formula; space group; system; theory; remark; result; observed
hexagonal sodium antimonide; -; -; r²SCAN; -; "density ρ 2.72 g/cm³; energy relative to the most stable decomposition products -88 meV per atom; atomization energy per atom 2.02 eV per atom"; density = 2.68 g/cm³ (hexagonal, calculated from X-ray cell)
δ′-niobium nitride; -; at 8 GPa; PBEsol; -; "phonon-limited basal-plane resistivity at 300 K 14.18 μΩ-cm; phonon contribution to the c-axis resistivity at 300 K 11.68 μΩ-cm; electron-phonon coupling strength λ 0.181; average distance an electron travels between collisions at 300 K 16.72 nm"; NbN (phase not stated) at ambient pressure: resistivity = 78 μΩ cm, resistivity = 60 μΩ cm (300 K, prepared by powder nitridation), electron–phonon coupling constant = 0.95 (femtosecond pump-probe reflectivity)
PaB6; Pm-3m, no. 221; -; r²SCAN; -; cell volume per atom 9.6 Å³/atom; -
(10-11)-oriented IrPd surface; R-3m, no. 166; 7.1 Å film; PBE; -; N(E) within ~0.2 eV of EF 1.450 states/eV per atom; -
LiMnCl3; C2/m, no. 12; -; r2SCAN+U; -; "largest atom-resolved magnetic moment 4.44 μB; magnetisation μ0M 0.00 T; energy advantage of parallel spin alignment over the best alternative arrangement -13 meV per magnetic atom"; -
FeOsO4; P2/c, no. 13; -; r²SCAN; -; "largest atom-resolved magnetic moment 3.69 μB; magnetisation μ0M 0.37 T; magnitude of the spin polarization at the Fermi level 27 %; energy advantage of parallel spin alignment over the best alternative arrangement 21 meV per magnetic atom"; -
ordered BSe0.5S0.5; P3m1, no. 156; -; optB88-vdW; -; formation energy -0.29 eV per atom; -
hexagonal close-packed yttrium; -; +1% biaxial strain in the (0001) plane; PET-OMat-S (machine-learned potential); without LO-TO splitting; highest Γ-point phonon frequency 147 cm^-1; -
Ba2HfReO6; P4/mmm; -; r²SCAN; -; magnetisation μ0M 0.00 T; -
LiZnN (lithium zinc nitride); F-43m, no. 216; at 10 GPa; LDA; -; cell volume per atom 8.7 Å³/atom; LiZnN (F-43m) at ambient pressure: volume = 9.67 Å³/atom (diffraction)
WO3; Pm-3m; neutral H interstitial, 32-atom cell; PBEsol; doubtful; largest local spin magnetic moment μ_spin 0.771 μB; -
NaSrAs; P-62m, no. 189; -; r²SCAN; -; calculated minimum vertical band gap 1.536 eV; -
NaAu3Hf3O8; R-3m, no. 166; -; r²SCAN; -; formation energy -2.36 eV per atom; -
Rb2AgBiCl6 (rubidium silver bismuth chloride); Fm-3m, no. 225; -; CHGNet 0.3.0+D3(BJ) (machine-learned potential); -; cell volume per atom 30.4 Å³/atom; -
alpha-lithium iodate; -; -; PBEsol; -; "C33 58.91 GPa; C44 22.98 GPa; Poisson's ratio (Voigt–Reuss–Hill average) 0.219; polycrystalline longitudinal sound velocity 4.002 km s⁻¹; isotropic aggregate VS 2.400 km s⁻¹; Debye characteristic temperature from elastic data 337.8 K"; C33 = 57 GPa (α, hexagonal, single crystal, 293 K, ultrasonic), C44 = 17.8 GPa (at room temperature, by ultrasonic pulse-echo overlap, on a single crystal), Poisson's ratio = 0.23, longitudinal speed of sound = 3.864 km/s (hexagonal, 298 K, Hill average of measured adiabatic single-crystal elastic constants), transverse speed of sound = 2.24 km/s (hexagonal, 298 K, Hill average of single-crystal elastic constants), Debye temperature = 311.2 K (hexagonal, 298 K, from elastic constants, Hill average of single-crystal elastic constants)
MgGeO2; R-3m; -; LDA (VWN); -; me* 0.52 m0; -
Ca2TiO4; Pbca; -; PBEsol; without LO-TO splitting; highest Γ-point phonon frequency 792 cm^-1; -
LiMgIn2; P4/mmm; -; r²SCAN; -; "density ρ 5.05 g/cm³; energy relative to the most stable decomposition products 20 meV per atom; atomization energy per atom 2.26 eV per atom; electronic density of states at the Fermi level N(EF) 0.31 per eV per atom"; -
Cs2BaCaSb2; P4/nmm; -; r2SCAN+rVV10; -; net spin moment 0.00 μB per atom; -
bcc sodium; -; at 4 GPa; PET-OMAD-S (machine-learned potential); -; K0 20 GPa; Na (Im-3m) at ambient pressure: bulk modulus = 6.7 GPa (from measured elastic constants)
SrCuP; P63/mmc, no. 194; -; PBEsol; doubtful; electrical resistivity at 300 K 76.5 μΩ-cm; -
ordered Sc0.5In0.5N; P4/nmm, no. 129; -; PBE; -; calculated band gap Eg 0.51 eV; -
LaCu4PO; P-3, no. 147; -; r2SCAN+rVV10; -; formation energy -1.02 eV per atom; -
ordered ZnS0.5Se0.5; P63mc, no. 186; +3% biaxial strain in the (0001) plane; GLLB-SC; -; calculated minimum vertical band gap 2.374 eV; -
NbOBrCl; C2/c, no. 15; gap: HSE06, wavelength: 496, thickness: 500; r2SCAN with independent particles and HSE06's gap; -; "absorption coefficient at 496 nm 0.60 per μm; maximum theoretical power conversion efficiency (PCE) of a solar absorber layer 500 nm thick 12.3 %; ε∞ (IPA) 5.04"; -
Cs2CuO2; Immm; -; r²SCAN; -; "largest atom-resolved magnetic moment 0.53 μB; magnetisation μ0M 0.00 T; energy advantage of parallel spin alignment over the best alternative arrangement -16 meV per magnetic atom"; -
CsKSnI6; Cm; -; r2SCAN+rVV10; -; "density ρ 4.56 g/cm³; energy relative to the most stable decomposition products 15 meV per atom; atomization energy per atom 2.54 eV per atom"; -
nordenskiöldine (CaSn(BO3)2); -; -; DD-r2SCANH with spin-orbit coupling; -; calculated band gap Eg 7.78 eV; -
ordered K0.75Na0.25Ge; Cmcm, no. 63; temperature: 300; Boltzmann equation in PET-MAD, on a structure that the potential relaxed and DFT didn't; -; "directionally averaged lattice contribution to the thermal conductivity at 300 K (MLFF + BTE) 0.44 W/(m·K); BTE-calculated κ_latt in the direction of easiest heat flow at 300 K (ML interatomic potential) 0.54 W/(m·K); lattice thermal conductivity along the least conductive direction at 300 K (BTE, machine-learned potential) 0.37 W/(m·K); ratio of maximum to minimum directional lattice thermal conductivity at 300 K from the Boltzmann transport equation with a machine learning interatomic potential 1.46; MLIP-BTE average κ_lat at 300 K with no isotope scattering 0.44 W/(m·K); avg. phonon linewidth/frequency (300 K, BTE, ML potential) 5.6 %"; -
Ba3HfSb2O9; Cm; no spin; r²SCAN; -; "density ρ 7.17 g/cm³; atomization energy per atom 5.55 eV per atom"; -
MnO2 (manganese dioxide); R-3m, no. 166; -; PBE; -; "density ρ 3.73 g/cm³; energy relative to the most stable decomposition products 35 meV per atom; atomization energy per atom 5.03 eV per atom"; "MnO2 (phase not stated): cohesive energy = 4.5 eV per atom; MnO2 (pyrolusite, P42/mnm): density = 5.203 g/cm³ (from unit cell)"
ordered InTe0.5Se0.5; R3m, no. 160; 2D sheet, 2 layers; PBE+D3(BJ); -; cleavage energy Ecl 0.32 J/m²; -